| Formula | Symmetry | System | Theory | Remark | Result | expt. |
|---|---|---|---|---|---|---|
| Hf (10-10)/Ba₂TiO₄ (010) | - | - | r2SCAN+rVV10 | this method failed a lab check: work of separation | work of separation 1.25 J/m² | - |
| wolframite-type MnMoO₄ | - | - | B3LYP | - | volume 11.8 Å³ per atom | MnMoO4 (C2/m): volume 14.23 Å³/atom (diffraction) |
| FePtNi2 | I-4m2 | - | SevenNet-0 (machine-learned potential) | - | bulk modulus 161 GPa | - |
| Pb₃As₂O₈ | C2/m | - | r2SCAN+rVV10 | - | mean distance from the As site to its 4 nearest neighbours 1.703 Å | - |
| SrCd2 | Imma | - | r²SCAN | - | colour CIELAB (L*) 85; colour CIELAB (a*) -1; colour CIELAB (b*) 4; colour CIELAB (C*) 4 | - |
| ThZnAsN | R-3m | - | r²SCAN | - | mean Bader charge (Th) 2.35 e; mean Bader charge (Zn) 0.58 e; mean Bader charge (As) -1.18 e; mean Bader charge (N) -1.75 e | - |
| C₄Te₆ | P2₁/c | under 8 GPa pressure | LDA | - | volume 19.7 Å³ per atom | - |
| Sc₆AgIn₃ | P2₁/m | - | r²SCAN | - | formation energy -0.39 eV per atom | - |
| Ca₄Ta₂O₉ | P2₁/c | vacancy on the oxygen sublattice, 4e (0.2, 0.7, 0.63), under optimal growth conditions for forming this defect | r2SCAN with HSE06 band edges | - | formation energy with Fermi level at valence band top (charge +2) -6.27 eV; formation energy with Fermi level at valence band top (charge +1) -2.51 eV; formation energy with Fermi level at valence band top (charge 0) 1.98 eV; formation energy with Fermi level at valence band top (charge -1) 7.20 eV | - |
| (101)-oriented Hf₇ZrO₁₆ surface | I-4m2 | 2 O termination above 2 O and Hf₃Zr, from the bulk band edges | HSE06 | - | surface ionization energy 8.23 eV | - |
| two-layer CdPb₂O₂Cl₂ slab | - | - | r2SCAN+rVV10 | - | work of separation 0.354 J/m²; shear stiffness 21.9 GPa/nm; gap between the layers' outermost nuclei 2.612 Å | - |
| AgBiSCl₂ | Cmcm | - | r2SCAN + spin-orbit coupling | The undoped crystal's own electrons and holes change the coefficient by 10 μV/K or more up to 10¹⁹ per cm³ at 900 K, and the second set's often at heavier doping and lower temperature too. Those values hang on the gap, and on giving electrons and holes the same relaxation time. r2SCAN usually makes a gap too narrow. HSE06 gives these bands a gap of 1.55 eV | undoped Seebeck coefficient (600 K) -261 μV/K; undoped Seebeck coefficient (900 K) -166 μV/K | - |
| PbCdSn₂Se₄ | C2/m | +3% biaxial strain in (010), no Poisson relaxation | PET-OMat-S (machine-learned potential) | - | lowest optical phonon at the zone centre (negative if imaginary) -46.01 cm⁻¹ | - |
| alpha-CsPbI3 | Pm-3m | - | r2SCAN+rVV10 | - | bulk over shear modulus 2.12; longitudinal sound speed 2.47 km/s; transverse sound speed 1.33 km/s; mean sound speed 1.48 km/s; Debye temperature 120 K; minimum lattice thermal conductivity 0.21 W/(m K) | - |
| In5GaAs3PSb2 | P1 | +1.2% biaxial strain in the (010) plane | r²SCAN | - | lattice constant a 6.224 Å; lattice constant b 6.077 Å; lattice constant c 9.826 Å; density 5.382 g/cm³; mean distance to the nearest neighbour 2.596 Å; shortest distance from Ga to its first shell of neighbours 2.436 Å | - |
| MnTi3Se6 | R-3 | - | r²SCAN | - | elastic constant (C15) 4.1 GPa | - |
| Zr₂TiNi₃PdAs₄ | Pm | - | r²SCAN | - | states at the Fermi level per eV per atom of its element (Zr 4d) 0.23; states at the Fermi level per eV per atom of its element (Ti 3d) 0.34; states at the Fermi level per eV per atom of its element (Ni 3d) 0.15; states at the Fermi level per eV per atom of its element (Pd 4d) 0.079; states at the Fermi level per eV per atom of its element (As 4s) 0.004; states at the Fermi level per eV per atom of its element (As 4p) 0.064 | - |
| CuCo₂CrO₄ | C2/m | - | GGA-PBEsol | - | net magnetic moment 0.53 μB per atom | - |
| Ba3AgUS6 | R-3c | - | HSE06 | - | calculated least direct gap 2.37 eV | - |
| CaYAgAu | F-43m | - | r²SCAN | - | plasma frequency 5.64 eV; rms Fermi velocity 6.44 ×10⁵ m/s; resistivity times mean free path 10.5 ×10⁻¹⁶ Ω m² | - |
| La₂PdPt₃Zn₄ | P-4m2 | - | r²SCAN | - | reflectance (450 nm) 47 %; reflectance (550 nm) 47 %; reflectance (633 nm) 58 %; reflectance (650 nm) 60 % | - |
| Na₂SO₄ | I-42m | - | PET-OMat-S (machine-learned potential) | - | volume 16.5 Å³ per atom | Na2SO4 (Cmcm): volume 12.57 Å³/atom (diffraction) |
| argyrodite (Ag₈GeS₆) | - | iron substitutional on germanium, at the defect's most favorable μ limit | r2SCAN with HSE06 band edges | further charges may be stable | formation energy with Fermi level at valence band top (charge 0) 0.69 eV; formation energy with Fermi level at valence band top (charge -1) 1.39 eV; formation energy with Fermi level at valence band top (charge -2) 3.41 eV | - |
| Ni4AgSe8 | F-43m | +0.8% uniaxial strain along [111] | PET-OMAD-S (machine-learned potential) | - | energy relative to the unstrained cell 0.239 meV/atom; uniaxial stress, positive in tension 0.480 GPa | - |
| Zr₅PdSb₃ | P6₃/mcm | - | r²SCAN | - | states at the Fermi level per eV per atom of its element (Zr 4d) 0.90; states at the Fermi level per eV per atom of its element (Pd 4d) 0.15; states at the Fermi level per eV per atom of its element (Sb 5s) 0.012; states at the Fermi level per eV per atom of its element (Sb 5p) 0.086 | - |
| Ru₂ZnAl₂ | I4mm | - | r²SCAN | - | shear modulus 95 GPa; Young's modulus 243 GPa | - |
| CoNiZnGe | F-43m | neutral germanium-on-cobalt antisite defect, 32 atoms/cell | r²SCAN | doubtful | net spin moment of the cell 9.666 μB | - |
| V₆PtGa₅ | Immm | - | r²SCAN | - | electrons per atom (filled shells, V 3d) 3.9; band centre from the Fermi level (filled shells, V 3d) -1.92 eV; electrons per atom (filled shells, Pt 5d) 8.9; band centre from the Fermi level (filled shells, Pt 5d) -4.14 eV; electrons per atom (filled shells, Ga 4s) 1.1; band centre from the Fermi level (filled shells, Ga 4s) -7.47 eV | - |
| TaZn | Imma | - | r²SCAN | - | density 13.17 g/cm³; energy above competing phases 19 meV/atom; cohesive energy 4.84 eV/atom; states at Fermi level 0.40 per eV per atom | - |
| In₂Ga₂AsP₂Sb | P2 | (100)-plane biaxial strain: -2% | r²SCAN | - | energy relative to the unstrained cell 6.660 meV/atom; mean in-plane stress, positive in tension -2.132 GPa | - |
| InPO2 | R-3m | - | LDA | - | formation energy -1.12 eV per atom | - |
| LiIn₃GaP₃TeS | Imm2 | - | HSE06 | - | calculated least direct gap 1.19 eV | - |